| compound | cell volume [Å³], measured |
|---|---|
| C6H4FN (P21/c, 48 atoms per cell, 100 K, diffraction) | 479.5 |
| Mn7(OH)3(VO4)4 (P63mc, Z = 2, idealized formula, sample slightly Mn and V deficient, powder X-ray diffraction) | 796.5 |
| AgI (P63mc, Z = 2, diffraction) | 137.2 |
| Na5LuW4O16 (I41/a, Z = 4, 300 K, diffraction) | 1463 |
| BaHCl (PbFCl type, P4/nmm, Z = 2) | 139.1 |
| Co3Mo3C (Fd-3m, Z = 16, powder X-ray diffraction) | 1356 |
| Gd2Zn6Ge3 (P-62m, 11 atoms per cell, diffraction) | 201.2 |
| ZnH6C4N3F (I-42d, Z = 8, 293 K, diffraction) | 1172 |
| H8C4Cl2O (C2/c, Z = 8, 200 K, diffraction) | 1485 |
| Cu9Al4 (D8_3, P-43m, Z = 4) | 660 |
| Nb7B4C4 (Immm, Z = 2, diffraction) | 327.3 |
| USn3 (AuCu3 type, Pm-3m, Z = 1) | 99.25 |